Calculated properties

Sc2Te3 [C2/c] / HSE06 / calculated energy gap: 0.51 eV
Al₂GaN₃ [P6₃mc, hexagonal], under 16 GPa pressure / M06-SX / calculated energy gap: 5.60 eV [observed: Al2GaN3 (alloy, P63mc): band gap = 4.87 eV (film, optical transmittance and reflectance)]
RuScYSi₂ [I4̄m2, tetragonal] / r2SCAN / calculated energy gap: 0.00 eV
NiTiZrSi₃ [Amm2, orthorhombic] / HSE06 / calculated energy gap: 0.00 eV
CdSb2O6 [P-31m] / GW (G0W0@r²SCAN) / calculated energy gap: 4.05 eV [observed: band gap = 3.48 eV (powder, diffuse reflectance)]
TaBa₂O₄ [I4/mmm, tetragonal] / r2SCAN / calculated energy gap: 0.00 eV
NiRbCs₂Br₆ [P3̄m1, trigonal] / HSE06 / calculated energy gap: 0.00 eV
D024 Pt₃Ti, +2% biaxial strain parallel to (0001) / HSE06 / calculated energy gap: 0.00 eV